r2SCAN predicts that tricopper arsenide in P63/mmc has an average volume per atom of 13.7 A^3/atom. In the lab, Cu3As (P-3c1) shows a volume of 13.48 Å³/atom (diffraction).
r2SCAN predicts that neptunium disilicide in I41/amd (spin polarisation off) has an average volume per atom of 17.3 A^3/atom.